{"formula": "Sr3GeO5", "sg": "P4/ncc, #130", "case": "positive charge carriers (holes)", "xc": "HSE06 + spin-orbit coupling", "Seebeck coefficient at 600 K and a carrier concentration of 1e+18 cm⁻³ [μV/K]": 849, "Seebeck coefficient at 600 K and a carrier concentration of 1e+19 cm⁻³ [μV/K]": 651, "Seebeck coefficient at 600 K and a carrier concentration of 1e+20 cm⁻³ [μV/K]": 452, "Seebeck coefficient at 600 K and a carrier concentration of 1e+21 cm⁻³ [μV/K]": 253}
{"formula": "Mg2ScPd2(0001) surface", "sg": "P-3m1, #164", "case": "t_film = 11.0 Å", "xc": "rev-vdW-DF2", "remark": "doubtful", "D(E) averaged from about 0.2 eV below to about 0.2 eV above EF [states/eV per atom]": 0.571}
{"formula": "RuIr", "sg": "P-6m2, #187", "xc": "DFT-r2SCAN", "ρλ product along the least favorable axis [×10⁻¹⁶ Ω m²]": 5.04}
{"formula": "Tl4Y3NpTe8", "sg": "R-3m, #166", "xc": "r2SCAN+rVV10", "formation enthalpy [eV per atom]": -1.2}
{"formula": "alpha-manganous sulfate", "case": "-2.4% (001) biaxial strain", "xc": "DFT-PBEsol", "atomic volume [A^3/atom]": 12, "lab value": "unstrained MnSO4 (Cmcm): volume 12.09 Å³/atom (diffraction)"}
{"formula": "amorphous As48Sb14Se38", "xc": "r2SCAN+rVV10", "remark": "a learned potential made the glass", "volumetric mass density [g/cc]": 4.83}
{"formula": "stannite copper cadmium tin sulphide", "case": "+0.5% [110] uniaxial strain", "xc": "SOGGA", "strain energy per atom [meV/atom]": 0.100, "applied uniaxial stress (σ > 0 for tension) [GPa]": 0.380}
{"formula": "P63/mmc WS2(0001) on Pnma YCrO3(110)", "xc": "r2SCAN+rVV10 with HSE06 band edges", "valence band offset ΔEv (positive if lower in the substrate) [eV]": 1.41, "conduction band offset ΔEc (positive if lower in the substrate) [eV]": -1.52}
{"formula": "dimanganese arsenide", "sg": "P4/nmm, #129", "case": "double counting: fixed, bands: pbesol, kelvin: 600", "xc": "PBEsol+DMFT at 600 K with a fixed double counting", "relative DMFT spectral weight of the magnetic ions at the poorer gap edge (taken as 0 for no gap or a gap set by a wide band) [%]": 0.00}
{"formula": "amorphous Si57Y43 oxynitride with 29% N", "xc": "DFT-HSE06", "remark": "a learned potential made the glass", "calculated bandgap energy with band tails included [eV]": 4.519}
{"formula": "Ca3PN(110)/YScO3(001) interface", "xc": "r2SCAN+rVV10 with HSE06 band edges", "valence band offset ΔEv (positive if lower in the substrate) [eV]": 4.23, "conduction band offset ΔEc (positive if lower in the substrate) [eV]": -0.46}
{"formula": "rock-salt magnesium monosulfide", "sg": "Fm-3m, #225", "case": "Al_Mg center, at the chemical potential limit most favorable to the defect", "xc": "r2SCAN with HSE06 band edges", "remark": "further charges may be stable", "E_form at the VBM (q = +1) [eV]": -1.84, "E_form at the VBM (q = -1) [eV]": 5.34}
{"formula": "Os3Rh", "sg": "P-6m2", "xc": "PBEsol+DMFT at 600 K with a fixed double counting, paramagnetic", "charge gap of the paramagnetic DMFT solution [eV]": 0.0, "DMFT quasiparticle mass enhancement m*/mb": 1.07, "Sommerfeld coefficient γ per formula unit from DMFT [mJ/(mol K²)]": 8.2, "equal-time local moment from DMFT [μ_B]": 1.284, "long-lived local magnetic moment (DMFT) [μ_B]": 0.10}
{"formula": "Ca2MnAs2", "sg": "Ibam, #72", "case": "at 300 kelvin", "xc": "DFT-r2SCAN", "single-grain lattice thermal conductivity κl (a axis, 100 nm grain) [W/m·K]": 2.2, "intragrain lattice thermal conductivity along b for a grain size of 100 nm [W/m·K]": 1.5, "lattice thermal conductivity κL of an individual 100 nm crystallite along the c axis [W/m·K]": 3.0}
{"formula": "AgInGeTe4", "sg": "I-4, #82", "case": "Sn_In center, at the chemical potential limit most favorable to the defect", "xc": "r2SCAN+rVV10 with HSE06 band edges", "E_form at the VBM (q = +1) [eV]": -0.24, "E_form at the VBM (q = 0) [eV]": 0.60, "E_form at the VBM (q = -1) [eV]": 1.50}
{"formula": "ScZn2Al", "sg": "P4/mmm, #123", "xc": "DFT-r2SCAN", "calculated VBM–CBM gap [eV]": 0.0}
{"formula": "LaBiAl2O6", "sg": "Imm2", "xc": "DFT-r2SCAN", "remark": "signs depend on the cell's orientation", "piezoelectric matrix element e15 (stress-charge form) [C/m²]": 2.39, "piezoelectric matrix element e24 (stress-charge form) [C/m²]": 0.86, "piezoelectric matrix element e31 (stress-charge form) [C/m²]": 1.94, "piezoelectric matrix element e32 (stress-charge form) [C/m²]": 1.25, "piezoelectric matrix element e33 (stress-charge form) [C/m²]": 3.04}
{"formula": "LaNpO5", "sg": "C2/c, #15", "xc": "r2SCAN shifted to the HSE06 gap + spin-orbit coupling", "static refractive index n(0)": 2.07, "high-frequency relative permittivity": 4.30, "refractive index n (λ = 589 nm)": 2.16, "double refraction at long wavelengths": 0.130, "Δn(589 nm)": 0.129, "threshold energy for direct absorption of 1 per micrometer [eV]": 2.93}
{"formula": "Rh2TaSi", "sg": "Cmcm, #63", "xc": "DFT-r2SCAN", "N(EF) including spin-orbit coupling [per eV per atom]": 0.36, "E_coh with spin-orbit coupling [eV per atom]": 6.44}
{"formula": "PtTeSe", "sg": "P3m1, #156", "xc": "DFT-r2SCAN", "electron-phonon resistivity at 300 K [μΩ cm]": 50}
{"formula": "cubic Heusler Mn3Ga", "case": "external pressure of 6 GPa", "xc": "DFT-PBEsol", "D(E) averaged from about 0.2 eV below to about 0.2 eV above EF [states/eV per atom]": 1.078, "average vF [10⁵ m/s]": 1.547, "largest atomic spin magnetic moment [μ_B]": 2.325, "lab value": "Mn3Ga (D0_22, I4/mmm) at ambient pressure: ordered moment 3.29 μB (for Mn, 2b site, total magnitude, tilted 21 deg from c-axis, neutron diffraction)"}
{"formula": "Sc5Co4Ru", "sg": "P4/mmm, #123", "xc": "DFT-r2SCAN", "reflectance dip wavelength [nm]": 390, "reflectance at the dip [%]": 45}
{"formula": "Zn0.75Mg0.25S0.3125Te0.6875/In0.375Ga0.625As on InP(110)", "xc": "HSE06 + spin-orbit coupling", "remark": "this method failed a lab check: barrier for electrons", "conduction band offset ΔEc (positive if lower in the first layer) [eV]": -0.961}
{"formula": "Ac2O2Te", "sg": "I4/mmm", "xc": "r2SCAN shifted to the HSE06 gap", "static refractive index n(0)": 2.36, "high-frequency relative permittivity": 5.58, "refractive index n (λ = 589 nm)": 2.50, "double refraction at long wavelengths": 0.105, "Δn(589 nm)": 0.159, "Abbe number": 13}